First-principles data

PtPdCoNi in No. 74 was studied in PBEsol, where its calculated band gap equals 0.0 eV.
Within HSE06+BSE, Ta2O5 in Pbam is found to have a binding energy of the lowest direct exciton of 0.762 eV, an energy of the lowest bright exciton of 3.796 eV and a refractive index at 589 nm with excitons of 2.030. Experimentally, Ta2O5 (phase not stated) has a refractive index of 2.24 (single crystal, at 514.5 nm).
La4SbP2 in No. 63 was studied in r2SCAN+rVV10, where its energy above hull equals 28 meV/atom, its cohesive energy equals 5.32 eV/atom, its density equals 5.64 g/cm³ and its formation energy with spin-orbit coupling equals -1.498 eV/atom.
Within mBEEF, D019 Fe3Ge (↑↓↑↓ spin order) is found to have a density of states within about 0.4 eV of the Fermi level of 0.852 states/eV per atom and a largest spin moment on one atom of 2.432 μB. Experimentally, Fe3Ge (hexagonal kagome, Mn3Sn type, P63/mmc) has an ordered moment of 2 μB (for Fe).
Within r2SCAN+rVV10, AuSiF6 in No. 2 is found to have a mean on site force constant (Au) of 216 N/m, a mean on site force constant (Si) of 596 N/m and a mean on site force constant (F) of 188 N/m.
HgCdSSe in No. 25 was studied in PET-OMAD-S (machine-learned potential), where its volume equals 27 Å³ per atom.
Eu6Mg7H26 in No. 12 was studied in r²SCAN, where its gap slope with pressure equals 1.0 meV/GPa, its calculated gap slope with log volume equals -0.04 eV, its calculated least direct gap slope with log volume equals -0.04 eV, its log moment slope with log volume equals 0.01 and its hydrostatic bulk modulus equals 42.6 GPa.
Rb2TaOCl5 in No. 107 was studied in r2SCAN+rVV10, where its energy above hull equals 23 meV/atom, its cohesive energy equals 4.35 eV/atom, its density equals 3.82 g/cm³ and its formation energy with spin-orbit coupling equals -2.194 eV/atom.